Calculated properties

VIr5 in Cmmm, (100) surface, 7.6 Å film by HSE12+SOC -> work function 5.27 eV
zinc-blende AlN by r²SCAN -> average volume per atom 10.4 Å³ per atom [expt.: AlN (P63mc): volume 10.43 Å³/atom (diffraction)]